Simulation summary

| formula | symmetry | functional | aggregate shear modulus [GPa] | aggregate Young's modulus [GPa] | isotropic Poisson's ratio | second-order elastic constant C11 [GPa] | second-order elastic constant C12 [GPa] | second-order elastic constant C13 [GPa] | observed |
|---|---|---|---|---|---|---|---|---|---|
| rock-salt YSb | Fm-3m | LAK | 37.0 | 91.6 | 0.238 | 138 | 18.1 | 18.1 | - |
| MnAl2O4 spinel | Fd-3m | r2SCAN+rVV10 | 82.0 | 217 | 0.322 | 280 | 165 | 165 | shear modulus = 88.7 GPa (single crystal, Brillouin scattering), C11 = 271.3 GPa (single crystal, Brillouin scattering), C12 = 164.8 GPa (single crystal, Brillouin scattering) |
| half-Heusler BiGdPd | - | r2SCAN+D3 | 42.6 | 110 | 0.293 | 146 | 60.4 | 60.4 | Young's modulus = 102 GPa (half-Heusler, polycrystal, PEM) |
| beryllium aluminate | Pnma | B3LYP | 156 | 382 | 0.221 | 431 | 124 | 102 | shear modulus = 158.58 GPa (olivine, 298 K, Hill average from single-crystal constants, ultrasonic pulse), Young's modulus = 446 GPa, Poisson's ratio = 0.3 |
| Ti2CS | P63/mmc | r2SCAN0 | 143 | 347 | 0.215 | 361 | 132 | 107 | shear modulus = 128 GPa (hexagonal MAX phase, polycrystal, 298 K, sound velocities), Young's modulus = 316 GPa (polycrystal), Poisson's ratio = 0.16 (ultrasonic pulse-echo sound velocities) |
| 1T-vanadium diselenide | - | DFT-PBEsol | 27.2 | 65.5 | 0.206 | 144 | 28.2 | 15.7 | - |
| titanium tin carbide MAX phase | P6_3/mmc | AM05 | 103 | 250 | 0.219 | 283 | 86.2 | 79.9 | shear modulus = 83.9 GPa, Young's modulus = 207.4 GPa, Poisson's ratio = 0.24 |
| ruthenium | - | revPBE | 190 | 471 | 0.240 | 548 | 174 | 164 | shear modulus = 172.6 GPa, Young's modulus = 432 GPa (hcp), Poisson's ratio = 0.25 (hcp), C11 = 576.3 GPa, C12 = 187.4 GPa (hexagonal, single crystal, 293 K, ultrasonic), C13 = 168 GPa (hexagonal, single crystal, 298 K) |
| rutile titanium dioxide | P4_2/mnm | HSEsol | 129 | 331 | 0.285 | 316 | 215 | 182 | shear modulus = 111 GPa (rutile), Young's modulus = 283 GPa (rutile, ceramic), Poisson's ratio = 0.29 (rutile, isotropic polycrystalline average), C11 = 267.4 GPa (rutile, single crystal), C12 = 177.96 GPa (rutile, single crystal, 298 K), C13 = 146 GPa |
| hP12-tungsten diboride | - | rVV10 | 218 | 532 | 0.220 | 586 | 141 | 189 | - |
| thorianite (thorium dioxide) | - | B3LYP | 91.8 | 237 | 0.293 | 365 | 105 | 105 | shear modulus = 96.9 GPa (fluorite, 298 K, extrapolated to zero porosity), Young's modulus = 229 GPa (ceramic, 3.73% porosity), Poisson's ratio = 0.275 (ceramic, density 9.722 g/cm3), C11 = 367 GPa (fluorite, single crystal, 300 K, ultrasonic pulse-echo), C12 = 106 GPa (cubic, single crystal, 298 K) |
| Na3Li(SO4)2·6H2O | R3c | HSE06+D3 | 17.3 | 44.5 | 0.291 | 60.4 | 24.3 | 22.0 | - |